Computed values

Q: What does r2SCAN+U give for trigonal Sr₃MnSn₂O₉ in No. 164?
A: The volume is 12.5 Å³/atom.

Task: estimate the HISS result for rhombohedral InB₄NP₄ in No. 160.
Answer: volume 12.5 Å³/atom

Q: What does rVV10 give for tetragonal Cu₂VS₄ in No. 111 (+1.6% biaxial strain in the (001) plane)?
A: The volume is 21.4 Å³/atom.

Task: estimate the r2SCAN meta-GGA result for Sr8Ti7VN16 in P4mm.
Answer: volume 14.4 Å³/atom

Q: What does HSE06 hybrid DFT give for Fr2MoOI5 in I4mm (-4.5% uniaxial strain along [110]) (remark: not the ground state)?
A: The volume is 45.0 Å³/atom.

Task: estimate the r2SCAN meta-GGA result for rhombohedral RbBa₃BiO₆ in No. 167.
Answer: volume 18.6 Å³/atom

Task: estimate the r2SCAN meta-GGA result for monoclinic Ag₂PS₃ in No. 14.
Answer: volume 21.5 Å³/atom
In the lab, it shows a volume of 20.92 Å³/atom (diffraction).

Q: What does r2SCAN meta-GGA give for tetragonal Hf₂Pd₉Cu in No. 123?
A: The volume is 15.3 Å³/atom.

Q: What does r2SCAN meta-GGA give for ScTiPd in P-62m?
A: The volume is 18.7 Å³/atom.

Task: estimate the r2SCAN meta-GGA result for tetragonal HfTaSb in No. 139.
Answer: volume 20.8 Å³/atom

Q: What does r2SCAN meta-GGA give for tetragonal La₃Al₂ in No. 127?
A: The volume is 31.6 Å³/atom.

Task: estimate the r2SCAN meta-GGA result for tetragonal CsCd₄Bi₃ in No. 123.
Answer: volume 34.4 Å³/atom

Q: What does r2SCAN meta-GGA give for Sc3P in Cmcm?
A: The volume is 20.5 Å³/atom.

Task: estimate the DFT (PBEsol) result for monoclinic Ba₄HgSi in No. 11.
Answer: volume 37.9 Å³/atom

Q: What does PET-MAD-S 1.6 (machine-learned potential) give for orthorhombic Ca₂HgF₆ in No. 71 (+2.4% biaxial strain in the (001) plane)?
A: The volume is 14.1 Å³/atom.

Q: What does r2SCAN meta-GGA give for tetragonal TaRhNiCu in No. 119?
A: The volume is 13.3 Å³/atom.

Task: estimate the r2SCAN meta-GGA result for monoclinic GaNbO₄ in No. 12 (+3% biaxial strain in the (010) plane).
Answer: volume 12.9 Å³/atom
Experimentally, unstrained GaNbO4 (C2) has a volume of 12.59 Å³/atom (diffraction).

Q: What does optB88-vdW give for lithium niobate-type MgTiO₃?
A: The volume is 10.3 Å³/atom.
When MgTiO3 (R-3) is measured, the volume is 10.26 Å³/atom (diffraction).

Task: estimate the r2SCAN meta-GGA result for orthorhombic Pb₂In₃Br₇ in No. 36.
Answer: volume 36.7 Å³/atom

Q: What does r2SCAN+rVV10 give for orthorhombic La₂AuSb in No. 63?
A: The volume is 31.2 Å³/atom.

Q: What does r2SCAN meta-GGA give for monoclinic Y₄CoAl in No. 15?
A: The volume is 26.4 Å³/atom.

Task: estimate the HSE06+D3(BJ) result for rhombohedral InGaSSe in No. 160.
Answer: volume 24.3 Å³/atom

Task: estimate the r2SCAN meta-GGA result for monoclinic MgIn₄Ga in No. 12.
Answer: volume 23.7 Å³/atom

Q: What does DFT (PBEsol) give for Co7Pt in Fmm2?
A: The volume is 11.0 Å³/atom.